Calculated properties

crystal, symmetry, method, volume [Å³/atom], measured
MnP-type nickel monosilicide, -, r2SCAN meta-GGA, 11.9, volume 12.15 Å³/atom (diffraction)
LiNi3AlO8, No. 166, r2SCAN+U, 9.4, -
AuScS2, No. 12, r2SCAN meta-GGA, 22.4, -
RbEuMo2O8, No. 126, r2SCAN meta-GGA, 15.7, -
SrLa2Rh, No. 160, r2SCAN meta-GGA, 39.2, -
Na4HgF7, No. 8, r2SCAN meta-GGA, 13.6, -
Ca3Pd7In2, R-3m, r2SCAN meta-GGA, 19.6, -
VFeRhIr, I-4m2, r2SCAN meta-GGA, 13.4, -